{"compound": "CaTi2Al20", "space_group": "Fd-3m", "method": "DFT-r2SCAN", "B0 [GPa]": 90}
{"compound": "PbCrSbO6", "space_group": "P-31c", "method": "r²SCAN+U", "lead 6s occupation number per atom": 1.0, "occupied Pb 6s band center relative to the valence band maximum [eV]": -7.98, "lead 6p occupation number per atom": 0.9, "occupied Pb 6p band center relative to the valence band maximum [eV]": -4.69, "chromium 3d occupation number per atom": 4.0, "occupied Cr 3d band center relative to the valence band maximum [eV]": -2.12}
{"compound": "tetragonal La4AsS3", "space_group": "I4/mmm", "method": "r²SCAN+rVV10", "ε″ (interband, 3 eV)": 3.6, "ε″ (interband, 5 eV)": 5.0}
{"compound": "RhZn13", "space_group": "C2/m", "method": "DFT-r2SCAN", "unscreened Drude plasma energy [eV]": 5.69, "minimum Drude plasma frequency over polarization directions [eV]": 5.54, "lowest plasmon energy [eV]": 13.49, "−ε′/ε″ (633 nm)": 0.14, "αs (opaque sample) [%]": 32, "VLT (10 nm film) [%]": 11}
{"compound": "hexagonal scandium phosphide ScP", "space_group": "P63/mmc", "measured": "ScP (Fm-3m): volume = 18.74 Å³/atom (diffraction)", "method": "DFT-r2SCAN", "volume per atom [Å3/atom]": 19.1}
{"compound": "Sc3RuC4", "space_group": "C2/m", "system": "(001) surface, ending in half a plane of Sc over Sc, 2 C and Ru", "method": "DFT-r2SCAN", "E_vac − EF [eV]": 2.81}
{"compound": "orthorhombic Cd4SeS3", "space_group": "Pmn21", "measured": "CdSe0.25S0.75 (alloy, P63mc): refractive index = 2.32 (film, transmission)", "method": "DFT-r2SCAN", "refractive index na (E ∥ a)": 2.366, "refractive index nb (E ∥ b)": 2.367, "index of refraction for c-polarized light": 2.385}
{"compound": "monoclinic Cu3O2(BO3)", "space_group": "P21/c", "method": "r²SCAN+U", "magnetic moment [Bohr magnetons per atom]": 0.00}